Simulation summary

Y3Fe2Ge4 (C2/m) by r2SCAN => volume per atom 19.4 A^3/atom
Cd2ZnI6 (P-31m), gap: G0W0, wavelength: 193, period: 100, width: 30, height: 150 by r²SCAN with the gap of G₀W₀@r²SCAN, with independent particles => n_film(193 nm) 2.36, 193 nm k value of the film 0.76
CuIr5Sc6 (Cmmm, no. 65) by r2SCAN => n(Sc 3d) per atom summed over filled states 1.9, centre of gravity of the occupied Sc 3d states with respect to the Fermi energy -2.88 eV, n(Ir 5d) per atom summed over filled states 8.1, centre of gravity of the occupied Ir 5d states with respect to the Fermi energy -3.10 eV, n(Cu 3d) per atom summed over filled states 9.7, centre of gravity of the occupied Cu 3d states with respect to the Fermi energy -3.35 eV
C8H18N2S (P-1, no. 2) by r²SCAN+rVV10 => energy separation between the two highest valence bands 0.01 eV
CdScAl2 (I4/mmm, no. 139) by PET-OMAD-S (machine-learned potential) => bulk modulus 74 GPa
ZnTe, oxygen substitutional on tellurium by HSE06 => transition level ε(0/1-) measured from the VBM 1.84 eV, transition level ε(0/1-) measured down from the CBM 0.48 eV, transition level ε(1-/2-) measured from the VBM 2.22 eV, transition level ε(1-/2-) measured down from the CBM 0.10 eV
In4Al2NSb5 (Pm) by r2SCAN => average of the 4 shortest interatomic distances from the Sb site 2.761 Å
TaHfGe (Fmmm, no. 69) by LDA => E_f -0.55 eV/atom
Rh5Pt7 (C2/m) by r2SCAN => n(Rh 4d) per atom summed over filled states 8.2, centre of gravity of the occupied Rh 4d states with respect to the Fermi energy -2.80 eV, n(Pt 5d) per atom summed over filled states 8.9, centre of gravity of the occupied Pt 5d states with respect to the Fermi energy -3.67 eV
AlInTi2 (P4/mmm, no. 123) by LDA => volume per atom 16.5 A^3/atom
Au3SnP7 (P21/m) by r²SCAN + SOC (remark: The undoped crystal's own electrons and holes change the coefficient by 10 μV/K or more up to 10¹⁹ per cm³ at 300 K, up to 10²⁰ at 600 K and up to 10²⁰ at 900 K, and the second set's often at heavier doping and lower temperature too. Those values, of which some even have their sign reversed, hang on the gap, and on giving electrons and holes the same relaxation time. r2SCAN usually makes a gap too narrow. HSE06 gives these bands a gap of 0.47 eV) => Seebeck coefficient at zero doping and T = 300 K -53 μV/K, Seebeck coefficient at zero doping and T = 600 K -29 μV/K, Seebeck coefficient at zero doping and T = 900 K -21 μV/K
Sn2PtCaSi (I4mm, no. 107) by HISS (remark: without LO-TO splitting) => top zone-centre optical mode 396 1/cm
RuPdAs6 (Pn-3) by a learned potential, quasi-harmonic to first order, on a structure that the potential relaxed and DFT didn't => thermal expansion coefficient along the c axis at 300 K from a machine-learned potential 6.7 ppm/K
wurtzite-stannite ZnAg2GeS4 by r2SCAN => C44 15.3 GPa, C55 17.2 GPa, C66 15.5 GPa
C16H10F10KNO (P-1, no. 2) by HSE06 => calculated minimum vertical gap between the valence and conduction bands 3.60 eV, bandgap calculated with spin–orbit coupling (SOC) 3.57 eV
Sc2InN3 (P-3m1) by RPA@r²SCAN => E_f -1.34 eV/atom
CsCl-type RuV (110) surface, slab thickness = 4.2 Å by SOGGA => average DOS within approximately ±0.2 eV of the Fermi level 1.147 states/eV per atom
ScBiTe3 (Pnma, no. 62), temperature: 300 by Boltzmann equation in r²SCAN+rVV10 => BTE-calculated mean phonon thermal conductivity κph at 300 K using the r²SCAN functional 1.00 W/m-K, 300 K lattice thermal conductivity (LTC) in the lowest-κ direction from r2SCAN Boltzmann transport calculations 0.47 W/m-K, max/min LTC anisotropy at 300 K (DFT-r2SCAN + BTE) 3.72, mean ratio of phonon line width to phonon frequency at 300 K (DFT-BTE, r2SCAN) 2.15 %, relative coherence contribution to the lattice thermal conductivity at 300 K (BTE, r2SCAN) 6.69 %
NaGaO2 (R-3m) by r2SCAN => mean atoms-in-molecules (AIM) charge on Na 0.86 e, mean atoms-in-molecules (AIM) charge on Ga 1.95 e, mean atoms-in-molecules (AIM) charge on O -1.40 e
Ti3NbIn2 (P-3m1) by r2SCAN => 450 nm reflectance 51 %, 550 nm reflectance 56 %, 633 nm reflectance 58 %, 650 nm reflectance 58 %
Cu3As2O8 (001) surface (P-1, no. 2), 2 O termination above Cu, from the bulk band edges by r2SCAN => surface ionization energy 6.99 eV
Ac2Mg6Si3 (P-62m) by r2SCAN => (ρλ)_max (worst transport axis) 122 ×10⁻¹⁶ Ω m²
Ti7MnSr7BaO24 (R3m, no. 160), T/K = 300 by r²SCAN+U => κph 5.1 W/m-K, κL (isotopically pure) 5.1 W/m-K, κL at 100 nm grain size 4.9 W/m-K, phonon thermal diffusivity Dph 1.8 mm²/s, heat capacity at constant volume (Cv) 2.78 MJ/(m³ K), heat-capacity-weighted anharmonic phonon linewidth as a percentage of frequency 4.3
Zn15CdAg5Cu15Mg4 (R-3m, no. 166) by r2SCAN => E_f -0.04 eV/atom
HfZnCs2S4 (Fddd, no. 70) by r²SCAN + SOC => magnitude of the valence-band spin splitting 0.00 meV, linear-in-k valence-band spin-splitting parameter 0.00 eV Å, conduction-electron spin splitting 0.00 meV, spin-splitting parameter α of the conduction band 0.00 eV Å
LaSc3N4 (P4/mmm), on the lattice of YSc3N4 by HSE06 => average DOS within approximately ±0.2 eV of the Fermi level 0.096 states/eV per atom
Al3PAs2 (P3m1, no. 156), keeping the Al3PSb2 lattice by r2SCAN (remark: without LO-TO splitting) => top zone-centre optical mode 378 1/cm
TiZrN2 (P4/mmm, no. 123), neutral nitrogen vacancy, 1b position, fractional coordinates (0, 0, 0.5), nitrogen-rich conditions by r2SCAN => formation energy before relaxation 3.25 eV, variation of the total magnetic moment 0.0 μ_B
Ag2Au2Zn (C2/c) by r2SCAN => D(EF) 0.27 per eV per atom
LaFeCo2 (C2/m) by r2SCAN => lattice parameter a 7.070 Å, lattice parameter b 4.082 Å, cell length c 5.612 Å, crystal density 7.059 g cm⁻³, mean distance to the closest neighbouring atom 2.505 Å, mean separation ⟨d⟩ between iron and its 6 closest neighbors 2.380 Å
AgSnGaF6 (P3), -1.5% biaxial strain in the (0001) plane by rev-vdW-DF2 => strain energy 2.319 meV/atom, average in-plane stress (σxx + σyy)/2 (tensile > 0) -1.512 GPa
AgCeGe (P63mc, no. 186) by r2SCAN => volume per atom 23.1 A^3/atom [experiment: volume 22.98 Å³/atom (diffraction)]